First-principles data

Ti6C2O (space group P42/mnm) by r2SCAN → length of lattice vector a 4.987 Å, c-axis lattice parameter 9.240 Å, density 4.729 g/cm3, ⟨d$_{NN}$⟩ 2.092 Å
gallium tantalate (space group No. 60) by HSE06 → length of lattice vector a 4.500 Å, unit-cell edge length b 11.58 Å, c-axis lattice parameter 4.847 Å, density 8.273 g/cm3, ⟨d$_{NN}$⟩ 1.934 Å, closest atom–atom distance 1.909 Å
palladium (space group No. 63) by r2SCAN → length of lattice vector a 2.761 Å, unit-cell edge length b 4.761 Å, c-axis lattice parameter 9.098 Å, density 11.82 g/cm3, ⟨d$_{NN}$⟩ 2.752 Å, Pd–neighbour distance averaged over the 12 closest atoms 2.765 Å; vs measured: Pd (Fm-3m): density = 12.02 g/cm³ (at STP)
RbB$_{2}$VO$_{6}$ (space group No. 31) by PBE+U → length of lattice vector a 7.361 Å, unit-cell edge length b 4.327 Å, c-axis lattice parameter 9.066 Å
VRh$_{3}$Ga$_{2}$ (space group No. 123) by r2SCAN → length of lattice vector a 2.856 Å, c-axis lattice parameter 9.926 Å
Nb2VCN2 (space group P3m1) by r2SCAN → length of lattice vector a 2.954 Å, c-axis lattice parameter 16.12 Å
BiCuSeO (space group No. 129), (001)-plane biaxial strain: +0.75% by PBEsol → length of lattice vector a 3.925 Å, c-axis lattice parameter 8.801 Å, density 9.002 g/cm3, ⟨d$_{NN}$⟩ 2.405 Å, distance from oxygen to the closest atom in its first coordination shell 2.327 Å, maximum distance from O to its first-shell neighbors 2.327 Å; vs measured: unstrained BiCuSeO (ZrCuSiAs type, P4/nmm): density = 8.9 g/cm³ (298 K, theoretical density from lattice parameters); unstrained BiCuSeO (tetragonal layered, LaFeAsO-type, P4/nmm): a = 3.928, c = 8.931 Å (298 K, powder XRD)
ordered MgS$_{0.8}$Te$_{0.2}$ (space group No. 119), (001)-plane biaxial strain: +1% by r2SCAN → length of lattice vector a 4.182 Å, c-axis lattice parameter 28.27 Å, density 2.535 g/cm3, ⟨d$_{NN}$⟩ 2.501 Å, distance from sulfur to the closest atom in its first coordination shell 2.471 Å, maximum distance from S to its first-shell neighbors 2.486 Å
body-centered cubic molybdenum by PBEsol → length of lattice vector a 3.130 Å; vs measured: a = 3.147 Å (body-centred cubic)
Rb2TeS2 (space group Cmc21), +2% biaxial strain in the (001) plane by r2SCAN → length of lattice vector a 7.875 Å, unit-cell edge length b 11.02 Å, c-axis lattice parameter 7.828 Å, density 3.548 g/cm3, ⟨d$_{NN}$⟩ 2.836 Å, distance from rubidium to the closest atom in its first coordination shell 3.441 Å
YZrTiNi9 (space group R3m), -1% biaxial strain in the (0001) plane by r2SCAN → length of lattice vector a 4.752 Å, c-axis lattice parameter 23.64 Å, density 8.149 g/cm3, ⟨d$_{NN}$⟩ 2.455 Å, distance from titanium to the closest atom in its first coordination shell 2.668 Å, maximum distance from Ti to its first-shell neighbors 3.220 Å
silver indium selenide (space group No. 166), Bi on the Se site, 1-in-26 replacement by PBEsol → length of lattice vector a 3.954 Å, c-axis lattice parameter 19.43 Å, mean distance between the dopant and its 6 nearest neighbours 2.952 Å, volume change per atom 1.119 %
GaAl3AsSb3 (space group Amm2), at 2 GPa by HSE06 → length of lattice vector a 4.235 Å, unit-cell edge length b 8.469 Å, c-axis lattice parameter 11.96 Å, density 4.575 g/cm3, ⟨d$_{NN}$⟩ 2.548 Å, distance from antimony to the closest atom in its first coordination shell 2.599 Å
Ta2NbW2Mo4 (space group C2/m) by r2SCAN → length of lattice vector a 13.66 Å, unit-cell edge length b 3.196 Å, c-axis lattice parameter 7.144 Å, density 13.55 g/cm3, ⟨d$_{NN}$⟩ 2.733 Å, interaxial angle β in the conventional cell 108.5 °
In$_{2}$SnS (space group No. 122) by r2SCAN → length of lattice vector a 6.235 Å, c-axis lattice parameter 12.79 Å, density 5.080 g/cm3, ⟨d$_{NN}$⟩ 2.696 Å, distance from tin to the closest atom in its first coordination shell 2.783 Å, maximum distance from Sn to its first-shell neighbors 2.783 Å
stannite Cu2ZnGeSe4 (space group I-42m) by optB86b-vdW → length of lattice vector a 5.611 Å, c-axis lattice parameter 11.238 Å; vs measured: a = 5.61, c = 11.047 Å (stannite, 300 K)